compound; symmetry; method; V/N [Å³ per atom]; measured
FeSbO4; Cmmm; DFT-r2SCAN; 11.1; -
CsICl2; R-3m; DFT-PBE; 39.1; volume = 35.27 Å³/atom (diffraction)